With r²SCAN, we obtain for Sc6AsS3 [P2_1/m] a calculated bandgap of 0.00 eV.
With r2SCAN with spin–orbit coupling, we obtain for Cs2Te2 [Pbam] (remark: The undoped crystal's own electrons and holes change the coefficient by 10 μV/K or more up to 10¹⁸ per cm³ at 900 K, and the second set's often at heavier doping and lower temperature too. Those values hang on the gap, and on giving electrons and holes the same relaxation time. r2SCAN usually makes a gap too narrow. HSE06 gives these bands a gap of 1.74 eV) an undoped electrical conductivity over relaxation time along the a axis at 600 K of 2.2e-05 ×10¹⁸ per Ω m s, an undoped electrical conductivity over relaxation time along the a axis at 900 K of 0.0024 ×10¹⁸ per Ω m s, an undoped electrical conductivity over relaxation time along the b axis at 600 K of 2.2e-05 ×10¹⁸ per Ω m s, an undoped electrical conductivity over relaxation time along the b axis at 900 K of 0.0026 ×10¹⁸ per Ω m s, an undoped electrical conductivity over relaxation time along the c axis at 600 K of 5.1e-05 ×10¹⁸ per Ω m s and an undoped electrical conductivity over relaxation time along the c axis at 900 K of 0.0051 ×10¹⁸ per Ω m s.
With r²SCAN, we obtain for Ca3TcO6 [R-3] a shortest Tc–O bond length of 1.92 Å and a shortest Ca–O bond length of 2.30 Å.
With r2SCAN+rVV10 shifted to the HSE06 gap, we obtain for AgBrCl6 [P-1] a n(0) of 2.74, an ε_inf of 7.53, a zero-frequency electronic birefringence Δn(0) of 1.703, a refractive-index anisotropy at 589 nm of 1.185 and an E_onset (direct absorption, α = 1/μm) of 1.55 eV.
Calculations on H_i in BeCd3Se4 [P-43m] with r2SCAN+rVV10 with HSE06 band edges yield a charge-state transition level (1+/1−) referenced to the VBM of 1.48 eV and a charge-state transition level (1+/1−) under the CBM of 0.64 eV.
Calculations on NiCoLaSi2 [I-4m2] with r²SCAN yield a L* (CIELAB colour) of 69, an a* coordinate in CIELAB color space of 4, a CIELAB b* of 0.00 and a C* value in CIELAB color space of 4.
Calculations on GaRu2Sc2 [P4/mbm] with r²SCAN yield a mean atomic volume of 17.2 Å³/atom.
With r²SCAN, we obtain for SnRh2Sr6 [Immm] a mean Sr Bader volume of 25.0 Å^3, a mean Rh Bader volume of 38.9 Å^3 and a mean Sn Bader volume of 63.7 Å^3.
With r2SCAN+U, we obtain for AlMn2O6 [P-31m] a real part of the dielectric constant at a wavelength of 633 nm of 5.1 and an imaginary part of the dielectric function at 633 nm of 1.3.
Calculations on Mo2NbTa6 [C2/m] with r²SCAN yield a C11 of 316 GPa, a C12 of 163 GPa, a C13 of 157 GPa, a C22 of 317 GPa, a C23 of 161 GPa and a C33 of 309 GPa.
With r²SCAN, we obtain for PtRhZr4 [Cmmm] a plasma frequency of 4.63 eV, a square root of the mean-square Fermi velocity of 5.19 ×10⁵ m/s, a resistivity–mean free path product (ρλ) of 12.6 ×10⁻¹⁶ Ω m², a smallest intraband plasma frequency of 4.47 eV, a highest plasma frequency ωp in any direction of 4.77 eV and a ρ × λ (best axis) of 11.9 ×10⁻¹⁶ Ω m².
With r2SCAN+rVV10, we obtain for C16H8Br4I3S12 [P-1] a L* (CIELAB colour) of 53, an a* coordinate in CIELAB color space of -10, a CIELAB b* of 4 and a C* value in CIELAB color space of 11.
Calculations on SrTeO3 [Pbcn] with HSE06 yield a mean atomic volume of 19.6 Å³/atom. As measured, SrTeO3 (C2) has a volume of 17.89 Å³/atom (295 K, diffraction).
Calculations on SrBa5S6 [C2/m] with r2SCAN+rVV10 yield a m* of holes at 14° from the a-axis of 0.88 mₑ, an effective hole mass parallel to b of 0.91 mₑ and a hole effective mass mh* at 14° from the (001) normal of 0.92 mₑ.
With HSE06, we obtain for Ba2CrPaS6 [P21/c] a calculated bandgap of 2.21 eV.
Calculations on TaWSe3S [Pm] (-1.5% biaxial strain in the (001) plane) with r2SCAN+D3(BJ) yield a frequency of the lowest Γ-point optical mode (negative values denote imaginary frequencies) of 42.09 cm-1.
Calculations on cubic HfO2(111) on a cubic BP(110) substrate with r2SCAN+rVV10 yield a work of separation of 1.96 J m⁻², a shortest interatomic distance across the interface of 1.44 Å and an interface dipole potential step ΔV of -1.20 eV.
With r2SCAN+rVV10, we obtain for orthorhombic AuSn4(001) on a hexagonal BN(0001) substrate (remark: this method failed a lab check: work of separation) a work of separation of 0.26 J m⁻².
Calculations on MoGe3P5 [P2_1/m] (spin polarisation off) with r2SCAN+rVV10 yield an enthalpy of formation of -0.11 eV/atom.
Calculations on BaSr17 [C2/m] with r²SCAN yield an enthalpy of formation of -0.01 eV/atom.
With r2SCAN shifted to the HSE06 gap, we obtain for PuMnBaO6 [P-31c] a n(0) of 2.15, an ε_inf of 4.63, a n at 589 nm of 2.26, a zero-frequency electronic birefringence Δn(0) of 0.249, a refractive-index anisotropy at 589 nm of 0.314 and an E_onset (direct absorption, α = 1/μm) of 2.64 eV.
Calculations on IrTi6Se2 [P-62m] with r²SCAN yield a C11 of 244 GPa, a C12 of 112 GPa, a C13 of 101 GPa, a C33 of 222 GPa and a C44 of 83.5 GPa.
With r2SCAN+U+rVV10, we obtain for NiO2 [P6_3/mmc] a number of electrons in occupied 3d states per Ni atom of 7.9, a mean energy of the filled nickel 3d states measured from the valence band edge of -3.51 eV, a number of electrons in occupied 2p states per O atom of 4.7 and a mean energy of the filled oxygen 2p states measured from the valence band edge of -2.89 eV.
With r²SCAN, we obtain for Ca3P2S8 [P-3m1] a hull distance of 125 meV atom⁻¹, a cohesive energy per atom of 4.03 eV/atom and a crystal density of 2.51 g/cm^3.
With r2SCAN+D3(BJ), we obtain for a 2D form of As2O3 [P2_1] (N = 2 layers) (remark: doubtful) a surface electron affinity of 2.14 eV.
With r2SCAN with HSE06 band edges, we obtain for interstitial O in Ti3Sn7O20 [Cmmm] (in the growth that favours it most) (remark: further charges may be stable) a defect formation energy with EF halfway between the VBM and CBM of 3.42 eV.
Calculations on Ca2In3GaTe8 [Pm] (+3.6% biaxial strain in the (010) plane, other dimensions held) with PBEsol yield a strain energy Es of 17.53 meV atom⁻¹ and a mean in-plane stress (negative in compression) of 2.204 GPa.
Calculations on Al3Hg3S3I2Br [P31m] with PET-OMat-S+D3(BJ) (machine-learned potential) yield an enthalpy of formation of -0.76 eV/atom.
With r²SCAN, we obtain for Al3Co2Ru [P4/mmm] an enthalpy of formation of -0.61 eV/atom.
Calculations on CaSrRb2AsP [Pm] (+3% [100] uniaxial strain) with r2SCAN+D3(BJ) yield a me* of 0.26 mₑ.
Calculations on Al4In2N3As3 [P3m1] with PET-OMat-S (machine-learned potential) yield an enthalpy of formation of -0.28 eV/atom.
With PBEsol, we obtain for CrO [P4_2/mmc] ((001) in-plane biaxial strain of -2.4%) a mean atomic volume of 10.5 Å³/atom.